| compound | space group | system | method | remark | result | lab value |
|---|---|---|---|---|---|---|
| rhombohedral Ra₃Yb₄O₉ | R32, no. 155 | - | r²SCAN | - | abs(m_spin) on Yb (SOC) 0.85 μB; net spin magnetisation including spin-orbit coupling 3.66 μB per formula unit | - |
| tetragonal C₁₆H₂₄AgKN₄O₁₂ | I4/m, no. 87 | electron transport | r2SCAN+SOC | The electrons are so heavy that they may hop rather than move in bands, which the calculation assumes | maximum power factor per unit relaxation time (PF/τ) at 300 K 0.059 ×10¹⁰ W/(m K² s); maximum power factor per unit relaxation time (PF/τ) at 600 K 0.030 ×10¹⁰ W/(m K² s); maximum power factor per unit relaxation time (PF/τ) at 900 K 0.020 ×10¹⁰ W/(m K² s) | - |
| tetragonal TiAg₈ | I4/mmm, no. 139 | - | r²SCAN | - | density of states within about 0.2 eV of the Fermi energy 0.516 states/eV per atom; spin polarisation near the Fermi level 26.99 %; maximum site-projected spin moment 1.394 μB | - |
| monoclinic Gd₅V₂O₁₂ (100) | C2, no. 5 | top layer 2 Gd, then 4 O | r2SCAN+U | - | surface formation energy 1.5 J/m² | - |
| orthorhombic Nb₄BC₂ | Cmcm, no. 63 | - | r²SCAN | - | width of the energy range where the principal components of Re ε differ in sign 0.00 eV; mean imaginary dielectric constant ε₂ due to interband transitions at wavelengths of 800 to 2500 nm 42 | - |
| tetragonal CsNa₂VSe₄ | I4̄2m, no. 121 | - | r²SCAN | - | B0 20 GPa | - |
| monoclinic Tl₂Mo₇O₂₂ | C2/c, no. 15 | - | r2SCAN shifted to the HSE06 gap | - | refractive index nb at 589 nm 2.24; n (λ = 589 nm, E at 10° to a) 2.25; refractive index at 589 nm nearly normal to the ab plane 2.34 | - |
| monoclinic Hf₂RhGe₂ | C2/m, no. 12 | - | r²SCAN | - | nearest-neighbour bond length d(Rh–Ge) 2.40 Å; nearest-neighbour bond length d(Hf–Ge) 2.72 Å | - |
| tetragonal CoPd₂Pt₉ | P4/mmm, no. 123 | - | r²SCAN | - | calculated Eg 0.0 eV | - |
| cubic ZnAl₇ | Fm3̄m, no. 225 | - | r²SCAN | - | real part of the dielectric function at 633 nm -51; imaginary part of the relative permittivity at 633 nm 45 | - |
| tetragonal CsCaP | P4/nmm, no. 129 | - | r²SCAN | - | ΔEf -1.0 eV per atom | - |
| orthorhombic ScInZnSe₃ | Cmcm, no. 63 | - | r²SCAN | - | unit-cell parameter a 3.940 Å; b-axis lattice constant 14.51 Å; unit-cell parameter c 10.44 Å | - |
| Cu2TeCl6 | R-3 | - | HSE06+D3 | - | calculated Eg 2.9 eV | - |
| orthorhombic BiCuZrS₄ | Imma, no. 74 | - | r²SCAN | - | calculated min. direct gap (incl. SOC) 0.57 eV | - |
| tetragonal AgNi₂AlO₄ | I4̄2m, no. 121 | +2.4% (110) biaxial strain, out-of-plane dimension fixed | PBEsol+DMFT | - | maximum dynamically screened moment of a d shell in the paramagnetic state 1.918 μB; maximum instantaneous local moment of a d shell 1.944 μB | - |
| tetragonal Ni₂W(CN)₈ | I4/mcm, no. 140 | p-type transport | r2SCAN+SOC | The undoped crystal's own electrons and holes change the coefficient by 10 μV/K or more up to 10¹⁸ per cm³ at 900 K, and the second set's often at heavier doping and lower temperature too. Those values hang on the gap, and on giving electrons and holes the same relaxation time. r2SCAN usually makes a gap too narrow | Seebeck coefficient S at T = 900 K and doping concentration 1e+18 cm⁻³ 593 μV/K; Seebeck coefficient S at T = 900 K and doping concentration 1e+19 cm⁻³ 463 μV/K; Seebeck coefficient S at T = 900 K and doping concentration 1e+20 cm⁻³ 266 μV/K | - |
| tetragonal DyNiSb₂ | P4/nmm, no. 129 | - | r²SCAN | - | percent change in lattice parameter a per 1% change in volume 0.29; % change in c per 1% change in cell volume 0.42 | - |
| orthorhombic LaAt₂Br | Cmcm, no. 63 | - | r2SCAN+rVV10 | - | nearest-neighbour bond length d(La–Br) 2.97 Å; nearest-neighbour bond length d(La–At) 3.39 Å | - |
| CuAs2Te | C2/m | - | r²SCAN | - | elastic tensor component C44 29.3 GPa; elastic tensor component C55 45.4 GPa; elastic tensor component C66 36.6 GPa; elastic tensor component C15 25.0 GPa; elastic tensor component C25 -5.7 GPa; elastic tensor component C35 9.1 GPa | - |
| monoclinic C₃H₁₀NBr | P2₁/m, no. 11 | - | r2SCAN+rVV10 | - | Vzz(N) -2.37 ×10²¹ V/m²; asymmetry parameter η of the N EFG tensor 0.02; N NQCC (absolute value) 1.17 MHz; N NQR frequency ν_NQR (highest line) 0.883 MHz; Vzz(Br) 5.82 ×10²¹ V/m²; asymmetry parameter η of the Br EFG tensor 0.10 | - |
| pyrite-type SiAs₂ | - | - | revPBE+D3 | - | unit-cell parameter a 5.958 Å | a = 6.023 Å (diffraction) |
| tetragonal Sc₆Co₃RuNi₂ | I4mm, no. 107 | - | PBEsol | - | energy of mixing ΔE_mix (reference states: Sc₃Ru₂Ni and Sc₃Co₂Ni, both in space group P4/mmm) -4.782 meV/atom; νH 0.302; speed of sound (longitudinal, polycrystalline) 5.810 km/s; transverse wave speed cT in a polycrystalline solid 3.094 km/s; Debye temperature (elastic) 417.3 K | - |
| hexagonal KCr₃Se₃ | P6₃/m, no. 176 | - | r2SCAN shifted to the HSE06 gap | - | ordinary index no at 589 nm (E ⊥ c) 2.76; real part of the refractive index for E ∥ c at 589 nm 2.30 | - |
| rhombohedral Zn₄Se₃S | R3m, no. 160 | - | r²SCAN | - | elastic tensor component C11 117 GPa; elastic tensor component C12 46.9 GPa; elastic tensor component C13 39.3 GPa; elastic tensor component C33 127 GPa; elastic tensor component C44 27.2 GPa; elastic tensor component C14 11.2 GPa | - |